Experimental results

Q: What unit-cell volume has been measured for RbW3Cl9 (P-3, Z = 2, 298 K, diffraction)?
A: 630.1 Å³, or 24.23 Å³ per atom.

Task: give the experimental result for KI (Fm-3m, Z = 4, 298 K).
Answer: unit-cell volume 350.4 Å³, or 43.80 Å³ per atom